DFT results

| formula | symmetry | system | method | remark | mean atomic volume [A^3/atom] | expt. |
|---|---|---|---|---|---|---|
| PdRuGe | F-43m | - | rVV10 | - | 17 | - |
| rubidium germanium iodide | No. 161 | - | r2SCAN+rVV10 | - | 41 | RbGeI3 (Pm-3m): volume = 43.07 Å³/atom (diffraction) |
| antifluorite magnesium stannide | - | P = 1 GPa | PBEsol | - | 25 | Mg2Sn (Fm-3m) at ambient pressure: volume = 25.73 Å³/atom (diffraction) |
| tungsten(VI) oxide | No. 173 | - | r2SCAN | - | 12 | WO3 (P21/c): volume = 13.24 Å³/atom (diffraction) |
| half-Heusler niobium iron antimonide | - | P = 3 GPa | LDA | - | 16 | - |
| barium cobalt iron oxide Ba2CoFe2O7 | No. 113 | - | r2SCAN+U | - | 16 | - |
| fcc lithium metal | - | - | SevenNet-l3i5 (machine-learned potential) | - | 20 | volume = 21.35 Å³/atom (diffraction) |
| rubidium lithium zirconium telluride Rb2Li2ZrTe4 | No. 132 | - | r2SCAN | - | 37 | - |
| manganese silicon nitride | No. 115 | - | r2SCAN+rVV10 | - | 10 | MnSiN2 (Pna21): volume = 10.83 Å³/atom (diffraction) |
| MoAu3 intermetallic | No. 225 | - | PBE | not the ground state | 18 | - |
| Na2LiSb | P63/mmc | - | r2SCAN | - | 26 | - |
| ζ′-Au5Sn | - | - | vdW-DF-cx | - | 18 | volume = 17.88 Å³/atom (diffraction) |